First-principles data

compound & symmetry & case & method & remark & result & expt. \\
\hline
KTaO$_{3}$ (KTO) & R$\bar{3}$, no. 148 & - & HISS & - & computed minimum direct band gap 7.185 eV & KTaO3 (Pm-3m): smallest direct gap 4.35 eV (single crystal, spectroscopic ellipsometry) \\
Ti4Cr & I4/m & -1.5% biaxial strain in the (001) plane & GGA-PBEsol & - & DOS within ~0.2 eV of E$_{F}$ 1.413 states/eV per atom; E(ε) − E(0) 4.800 meV per atom; average in-plane normal stress (+ tensile, − compressive) -3.347 GPa & - \\
Ba$_{2}$CuMgMo$_{2}$F$_{14}$ & C2/c, no. 15 & - & r2SCAN+U & - & n-type DOS effective mass 19 m_0; effective density of states in the conduction band at 300 K 2.1e+21 cm^-3; energy separation to the next conduction band of the same spin 0.00 eV; energy of the opposite-spin conduction band minimum above the CBM 3.56 eV; effective hole mass for density of states calculations 14 m_0; effective density of states for holes at T = 300 K 1.3e+21 cm^-3 & - \\
α-quartz germania & - & - & r2SCAN+rVV10 & - & theoretical density 4.39 g cm⁻³; cohesive energy per atom 5.05 eV/atom & density 4.2797 g/cm³ (quartz form, X-ray), cohesive energy 4.9094 eV per atom (hexagonal, 0 K) \\
SrYMgIn & F$\bar{4}$3m, no. 216 & - & r²SCAN & - & Drude plasma energy ħΩ_p 2.94 eV; r.m.s. Fermi speed 4.13 ×10⁵ m/s; ρλ 25.6 ×10⁻¹⁶ Ω m² & - \\
HfSi$_{2}$O$_{6}$ & C222, no. 21 & at 20 GPa & HSE06@PBE & - & computed band gap E$_{g}$ 3.85 eV & - \\
δ-aluminium oxyhydroxide & Pmn2$_{1}$, no. 31 & - & vdW-DF2 & - & elastic constant C$_{33}$ 213 GPa; elastic constant C$_{44}$ 87.5 GPa; elastic constant C$_{66}$ 99.3 GPa & - \\
CdBeSe$_{2}$ & Pmc2$_{1}$, no. 26 & - & r²SCAN & signs depend on the cell's orientation & electro-optical coefficient r33 -2.34 pm/V; electro-optical coefficient r23 1.61 pm/V; electro-optical coefficient r42 1.20 pm/V; electro-optical coefficient r51 0.81 pm/V; electro-optical coefficient r13 0.28 pm/V & - \\
RhPt$_{2}$B & Pmmn, no. 59 & neutral Rh vacancy, 32-atom cell, from the pure elements & r²SCAN & - & ΔE$_{f}$ 1.09 eV & - \\
GeIr$_{2}$O$_{6}$ & Cmmm, no. 65 & - & r²SCAN & - & G 113 GPa; Young's modulus E 298 GPa & - \\
huntite-type cerium scandium borate & - & - & r2SCAN+U & - & net magnetic moment μ 0.05 μB per atom & - \\
Fr$_{2}$NbIBr$_{5}$ & I4mm, no. 107 & - & r2SCAN+rVV10 & - & distance between the nearest niobium and bromine atoms 2.58 Å; distance between the nearest niobium and iodine atoms 2.82 Å; distance between the nearest francium and bromine atoms 3.88 Å & - \\
Pb3SnTe4 & C2/m & +0.5% biaxial strain in the (001) plane & r²SCAN & doubtful & m$_{h}$* (harmonic average over directions) 0.102 m_0 & - \\
rh-indium(III) oxide & - & - & r2SCANh & - & static dielectric constant ε$_{0}$ 11.7 & - \\
NdPS & Pnma, no. 62 & substitutional Cl on the S site, site 4c at 0.48 0.25 0.69 & HSE & 4f levels left out & trap level E$_{t}$ − E$_{v}$ (+/0) 0.75 eV; donor ionization energy (+/0) 0.02 eV & - \\
MgSc$_{4}$Se$_{5}$ & I4/m, no. 87 & - & r²SCAN & - & worst-axis ρ$_{0λ}$ 19.4 ×10⁻¹⁶ Ω m² & - \\
Hf$_{3}$Zr$_{2}$Si$_{4}$(100) surface & P2$_{1}$/c, no. 14 & - & r²SCAN & - & surface formation energy 1.82 J/m² & - \\
Dy$_{5}$V$_{2}$O$_{12}$ & P$\bar{1}$, no. 2 & - & r2SCAN+U shifted to the HSE06 gap & 4f levels left out & computed absorption onset energy minus bandgap 0.00 eV; direct absorption edge (α = 10 μm⁻¹) 1.77 eV; α$_{dir}$(589 nm) 0.090 per μm; theoretical maximum power conversion efficiency of a 0.5 μm thick solar cell from direct absorption 11.7 % & - \\
Tm2O2Se & P-3m1 & on the lattice of Tm2O2S & HSE & doubtful: the run may have ended in a false, metastable or unconverged electronic or spin state & DOS within ~0.2 eV of E$_{F}$ 0.860 states/eV per atom; spin polarisation near the Fermi level -99.74 %; largest local magnetic moment (spin contribution) 1.922 Bohr magnetons & - \\
amorphous Si3N4 & - & Nb on Si's site, mean over sites & HSE & this method failed its lab check in oxides; a learned potential made the glass & effective correlation energy U for charge state 0 0.83 eV & - \\
Sc$_{3}$GaAl$_{2}$N$_{6}$ & P3m1, no. 156 & - & GGA-PBEsol & - & static dielectric constant ε$_{0}$ 11.8 & - \\
Fe$_{2}$CoPb & F$\bar{4}$3m, no. 216 & - & PET-OMat-S (machine-learned potential) & - & enthalpy of formation 0.37 eV/atom & - \\
Cs$_{3}$CmSb$_{2}$O$_{6}$ & P$\bar{3}$m1, no. 164 & - & HSE & - & computed band gap E$_{g}$ 3.65 eV & - \\
Ca$_{2}$Au$_{3}$Ga$_{2}$ & C2/m, no. 12 & - & r²SCAN & - & density of states at the Fermi level 0.45 per eV per atom & - \\